V-Mn-Mo compound V4MnMo3 (Im-3m, No. 229) by PET-OMat-S (machine-learned potential) -> average volume per atom 13.9 Å³ per atom
mercury oxide (HgO) (P3_221, No. 154), +2.4% uniaxial strain along [0001] by HSE06+D3 -> average volume per atom 17.5 Å³ per atom; vs observed: unstrained HgO (Imm2): volume 16.13 Å³/atom (diffraction)
AlSb (P63/mmc) by HSEsol -> average volume per atom 22.7 Å³ per atom; vs observed: AlSb (F-43m): volume 28.86 Å³/atom (diffraction)
barium copper fluoride (Ba2CuF6) (Cmce, No. 64) by r²SCAN+U -> average volume per atom 15.1 Å³ per atom; vs observed: volume 15.09 Å³/atom (diffraction)
Sc-Pt-Zn-Ga compound ScPt2Zn2Ga2 (R-3m, No. 166) by r2SCAN -> average volume per atom 16.3 Å³ per atom
strontium silver nitride (Sr6Ag3N) (P2_1/c, No. 14) by r2SCAN -> average volume per atom 32.9 Å³ per atom
MgIn2GeN4 (I-42m, No. 121) by r2SCAN -> average volume per atom 13.6 Å³ per atom
Ni-Ga-Al compound Ni2Ga2Al (P-3m1, No. 164), -0.5% biaxial strain in the (0001) plane by optB86b-vdW -> average volume per atom 13.6 Å³ per atom
V-Pd-Ag compound VPd2Ag (P4/mmm, No. 123) by PET-OMAD-S (machine-learned potential) -> average volume per atom 14.6 Å³ per atom
Fe-Pt-Ni compound FePt2Ni (P4/mmm, No. 123) by r2SCAN -> average volume per atom 13.5 Å³ per atom
YB2C2 (I4/mcm, No. 140) by r2SCAN -> average volume per atom 10.2 Å³ per atom
MgY2Se4 (Fmm2) by r2SCAN (remark: doubtful: a label or description may not fit the structure that was computed) -> average volume per atom 26.3 Å³ per atom
Al5P2As3 (I-4m2), at 6 GPa by PBEsol -> average volume per atom 20.4 Å³ per atom
Hg6SeS5 (P1) by MACE-MPA-0+D3(BJ) (machine-learned potential) -> average volume per atom 24.4 Å³ per atom
Rb5KO3 (P2/m) by r²SCAN+rVV10 -> average volume per atom 24.4 Å³ per atom
tantalum tungsten arsenide (Ta2W2As) (I4/mmm, No. 139) by r2SCAN -> average volume per atom 16.5 Å³ per atom